With r2SCAN and r2SCAN+rVV10, we obtain for Tl2B2Se7 (C2/c) a total (electronic + ionic) dielectric constant of 12.8.

Calculations on LT-ZrMo2O8 (+2% strain applied along the [001] axis) with DFT (r2SCAN) yield a total (electronic + ionic) dielectric constant of 12.0.

Calculations on Ruddlesden-Popper Sr2TiO4 (I4/mmm) with LDA+U yield a total (electronic + ionic) dielectric constant of 37.6. Measurements on Sr2TiO4 (I4/mmm) find a static permittivity of 37.4 (Ruddlesden-Popper n=1, ceramic, 300 K, dielectric measurement).

Calculations on monoclinic Ga2O3 with DFT (r2SCAN) yield a total (electronic + ionic) dielectric constant of 10.9. In the lab, it shows a static permittivity of 10.2 (approximate value).